{"compound": "CuGaO2(01-12) (R-3m) covered by Al(100) (Fm-3m)", "method": "r²SCAN+rVV10", "shortest distance across [Å]": 1.82, "interface dipole [eV]": 0.285}
{"compound": "Sr4Ti3O10", "space_group": "I4/mmm", "system": "magnesium interstitial defect", "method": "DFT-r2SCAN", "volume that one added Mg atom takes up [Å³]": 11.4, "change of the cell's net moment with one Mg atom added [μB]": 0.65}
{"compound": "Rb2Zn2OSe2", "space_group": "C2/m", "method": "DFT-r2SCAN", "static permittivity": 9.5}
{"compound": "La21Mn8Sn7C12", "space_group": "Fm-3m", "method": "DFT-r2SCAN", "largest spin moment within a sphere [μB]": 2.17, "best other order less best altermagnet [meV per magnetic atom]": -34}
{"compound": "Bi3TiO7", "space_group": "C2221", "method": "DFT-r2SCAN", "electrons per atom (filled shells, Bi 6s)": 1.7, "band centre from the Fermi level (filled shells, Bi 6s) [eV]": -8.53, "electrons per atom (filled shells, Bi 6p)": 1.2, "band centre from the Fermi level (filled shells, Bi 6p) [eV]": -4.35, "electrons per atom (filled shells, Ti 3d)": 1.9, "band centre from the Fermi level (filled shells, Ti 3d) [eV]": -3.44}
{"compound": "Pr2MoB2O9", "space_group": "P-1", "system": "self-trapped hole", "method": "DFT-r2SCAN", "trapping energy [eV]": 0.88, "level above valence band [eV]": 2.09, "distortion energy [eV]": 1.21}
{"compound": "Al2SSe2", "space_group": "Imm2", "method": "DFT (LDA)", "energy of formation [eV per atom]": -0.93}
{"compound": "Rh5BeGa4", "space_group": "P4/mmm", "method": "DFT-r2SCAN", "unscreened plasma energy of free electrons [eV]": 4.71, "least unscreened plasma energy over polarisations [eV]": 4.41, "lowest plasmon [eV]": 20.06, "sunlight absorbed by an opaque piece [%]": 47, "daylight through a 10 nm film [%]": 26, "width of hyperbolic range [eV]": 0.00}
{"compound": "C21H15FO2", "space_group": "P21", "method": "r²SCAN+rVV10", "energy above hull [meV/atom]": 212, "cohesive energy [eV/atom]": 5.35, "density [g/cm³]": 1.43}
{"compound": "Ta2V3Si", "space_group": "P63/mmc", "method": "r²SCAN with the coupling to phonons", "Sommerfeld coefficient γ in r2SCAN [mJ/(mol K²)]": 22.41}
{"compound": "Cd5Te4S(11-20) slab", "space_group": "R3m", "system": "Cd5Te4S-terminated, with Cd5Te4S beneath", "method": "r²SCAN+rVV10", "outer atoms move out from slab middle (S) [Å]": -0.54}
{"compound": "HgGa4As4Se", "space_group": "R3m", "system": "fluorine replacing selenium, in the growth regime where the defect forms most readily", "method": "r²SCAN+rVV10 with HSE06 band edges", "formation energy with Fermi level at valence band top (charge +1) [eV]": 0.25, "formation energy with Fermi level at valence band top (charge 0) [eV]": 1.17, "formation energy with Fermi level at valence band top (charge -1) [eV]": 1.39}
{"compound": "MgGeO3", "space_group": "Pbca", "system": "-2.25% biaxial strain in the (001) plane", "experimental value": "unstrained MgGeO3 (Pbca): optical gap = 5.68 eV (polycrystal, 295 K, diffuse reflectance)", "method": "DFT-HSE06", "calculated band gap [eV]": 5.15}
{"compound": "Ti5ZnGa3", "space_group": "P63/mcm", "system": "(11-22) surface", "method": "DFT-r2SCAN", "work function [eV]": 4.22}
{"compound": "AgIr7", "space_group": "P4/mmm", "method": "DFT-HSE06", "volume [Å³ per atom]": 14.4}
{"compound": "CaCu6Ga12", "space_group": "R-3m", "method": "DFT-r2SCAN", "mean Bader charge (Ca) [e]": 1.42, "mean Bader charge (Cu) [e]": -0.27, "mean Bader charge (Ga) [e]": 0.02}
{"compound": "Ba2I3Br", "space_group": "C2/m", "method": "r²SCAN+rVV10", "rms displacement along one axis at 0 K (Ba) [Å]": 0.046, "rms displacement along one axis at 0 K (I) [Å]": 0.050, "rms displacement along one axis at 0 K (Br) [Å]": 0.053}
{"compound": "Ga2AsP(100) (P-4m2) [zincblende (110)] covered by Ag2F(10-10) (P-3m1)", "method": "r²SCAN+rVV10", "shortest distance across [Å]": 1.88, "interface dipole [eV]": -0.09}
{"compound": "TlSrSeI", "space_group": "R3m", "method": "r²SCAN+rVV10 shifted to the HSE06 gap", "refractive index at 589 nm (across c)": 2.41, "refractive index at 589 nm (along c)": 2.46}
{"compound": "P-3m1 Ag2F(01-11) on I-4 Ni3P(110)", "method": "r²SCAN+rVV10", "work of separation [J/m²]": 1.63, "shortest distance across [Å]": 2.06, "contact potential [eV]": -0.22}
{"compound": "F-43m BeSe(110) on I-42d CuAlS2(110)", "method": "r²SCAN+rVV10", "work of separation [J/m²]": 1.43, "shortest distance across [Å]": 2.07, "interface dipole [eV]": -0.0823}
{"compound": "BaCa2V2O8", "space_group": "R-3m", "method": "DFT-r2SCAN", "distance to the next valence band [eV]": 0.01}
{"compound": "Lu5Ge3", "space_group": "P63/mcm", "method": "DFT-r2SCAN", "volume [Å³ per atom]": 22.8}
{"compound": "Ca3Ag8In", "space_group": "R3m", "method": "DFT-r2SCAN", "states at the Fermi level per eV per atom of its element (Ca 3d)": 0.42, "states at the Fermi level per eV per atom of its element (Ag 4d)": 0.043, "states at the Fermi level per eV per atom of its element (In 5s)": 0.064, "states at the Fermi level per eV per atom of its element (In 5p)": 0.83}